First-principles data

r2SCAN+U predicts that monoclinic FeCoLiO3 (C2/m, no. 12) has a net magnetic moment μ of 0.00 μB/atom.

DFT-r2SCAN gives trigonal W2BaLi2O8 (P321, no. 150) a formation energy from the elements of -2.58 eV atom⁻¹.

DFT-r2SCAN gives hexagonal TaZr2SbN4 (P-6m2, no. 187) a volume of 13.2 Å^3/atom.

In the lab, unstrained CdSe (P63mc) shows a volume of 28.05 Å³/atom (diffraction). DFT-PBEsol gives sphalerite-type cadmium(II) selenide (ε_biax = +1.6% in the (001) plane) a volume of 28.5 Å^3/atom.

Experimentally, ZnTe (F-43m) has a formation enthalpy of -120 kJ/mol (zincblende (B3), 298 K). r2SCAN+rVV10 gives zinc telluride a formation energy from the elements of -0.53 eV atom⁻¹.

DFT-HSE06 predicts that monoclinic SnPb2BrF5 (Cm, no. 8) has a theoretical smallest direct band-gap energy Eg,dir of 3.87 eV.

DFT-r2SCAN predicts that trigonal TaRhBa2Se6 (P-3m1, no. 164) has a theoretical density of 6.48 g/cm^3, a signed distance to the hull of all other phases (positive above) of 27 meV atom⁻¹ and a cohesive energy per atom of 4.67 eV atom⁻¹.

DFT-PBEsol gives monoclinic W2ZnCdO8 (P2, no. 3) (ε_biax = -1.5% in the (010) plane) a hole eff. mass (directional harmonic avg.) of 1.003 m_0, a strain energy Es of 3.956 meV atom⁻¹ and a ⟨σ∥⟩ (tension positive) of -3.420 GPa.

DFT-PBEsol gives trigonal AlInN2 (P3m1, no. 156) a bulk modulus B of 162 GPa.

r2SCAN+rVV10 gives rhombohedral Hf2BF2 (R-3m, no. 166) (non-spin-polarized) a volume of 13.8 Å^3/atom.

PW91 predicts that MgZnSSe (Pmm2) (+1.6% biaxial strain in the (010) plane) has a volume of 24.4 Å^3/atom.

DFT-HSE06 gives monoclinic Sc2GeSiO7 (Cm, no. 8) (+2.4% equibiaxial strain in (010), other strain components zero) a theoretical energy band gap of 6.08 eV.

DFT-r2SCAN predicts that tetragonal K2TeI2Cl4 (I4/m, no. 87) has a theoretical EP at the smallest direct gap of 2.61 eV.

r2SCAN+rVV10 predicts that triclinic Na3Ge2Cl7 (P1, no. 1) has a frequency of the softest optical mode at the Brillouin-zone center of 50 cm⁻¹, a wavenumber of the highest vibrational mode at the Brillouin zone center with TO–LO splitting of 297 cm⁻¹ and an average frequency ω_avg of the polar lattice vibrations of 96 cm⁻¹.

Experimentally, BaMoO4 (I41/a) at ambient pressure has a volume of 16.67 Å³/atom (298 K, diffraction). DFT (LDA) gives tetragonal barium molybdate(VI) (12 GPa) a volume of 13.8 Å^3/atom.

r2SCAN+rVV10 predicts that Heusler SnMnNi2 (Fm-3m, no. 225) has a theoretical density of 8.97 g/cm^3, a signed distance to the hull of all other phases (positive above) of 0 meV atom⁻¹, a cohesive energy per atom of 4.45 eV atom⁻¹ and a density of states at the Fermi level of 0.49 per eV per atom.

DFT-PBE gives SnGe (F-43m) (+1.6% biaxial strain in the (001) plane, other dimensions held) a DOS within ~0.2 eV of EF of 0.072 states/eV per atom, a strain energy Es of 4.728 meV atom⁻¹ and a ⟨σ∥⟩ (tension positive) of 1.537 GPa.

Experimentally, Li3Sb (Fm-3m) has a smallest direct gap of 3.1 eV (film, optical). PBEsol+D3 gives Li3Sb (Fm-3m) (-1.6% uniaxial strain along [110]) a theoretical minimum direct band gap of 2.634 eV.

PET-OMAD-S (machine-learned potential) predicts that CdHgZnTe3 (P3m1) has a volume of 32.2 Å^3/atom.

DFT-PBEsol predicts that tetragonal Rh2LaSi2 (I4/mmm, no. 139) has a 300 K nanowire resistivity for a square cross section 8 nm on a side of 26.0 micro-ohm cm.

When TlBiS2 (R-3m) is measured, the band gap is 0.4 eV. DFT-r2SCAN gives rhombohedral thallium bismuth disulfide (R-3m, no. 166) a theoretical minimum direct band gap of 0.728 eV.

DFT-r2SCAN predicts that tetragonal Al2GaScN4 (I-4, no. 82) (remark: doubtful: it includes the strain energy of another functional's geometry) has a formation energy from the elements of -1.35 eV atom⁻¹.

MACE-MPA-0+D3(BJ) (machine-learned potential) predicts that rhombohedral Mg2Li2CO (R3m, no. 160) (4.5 GPa) has a volume of 10.4 Å^3/atom.

DFT-PBEsol gives orthorhombic Ru3CoNb2Ti2 (Fmmm, no. 69) a formation energy from the elements of -0.39 eV atom⁻¹.

r2SCAN+U gives layered LiCoO2 (R-3m) a net magnetic moment μ of 0.00 μB/atom.

LAK gives tetragonal osmium(IV) oxide (P42/mnm, no. 136) a DOS within ~0.2 eV of EF of 0.337 states/eV per atom.

DFT-PBEsol predicts that Na2HgGeO4 (Pmm2) has a theoretical energy band gap of 0.00 eV.

MS2 gives cubic Hg2Ge (Fm-3m, no. 225) a volume of 23.5 Å^3/atom.

DFT-r2SCAN predicts that rhombohedral PdFe2K2O5 (R32, no. 155) has a site magnetic moment (max.) of 3.50 μ_B, a saturation magnetisation μ_0M_s of 0.00 T and a lowest energy among non-FM spin configurations, referenced to FM of -440 meV per magnetic atom.

Measurements on BP (F-43m) find a band gap of 2.0 eV (298 K). PW91 gives zinc-blende boron monophosphide (F-43m, no. 216) a theoretical energy band gap of 1.26 eV.

DFT-PBE gives monoclinic In2Sc5N7 (C2/m, no. 12) (ordering with C2/m symmetry, 33% of pairs unlike) a formation energy from the elements of -1.23 eV atom⁻¹.

DFT (LDA) gives CrB-type CaSi (Cmcm) (at 8 GPa) a DOS within ~0.2 eV of EF of 0.456 states/eV per atom.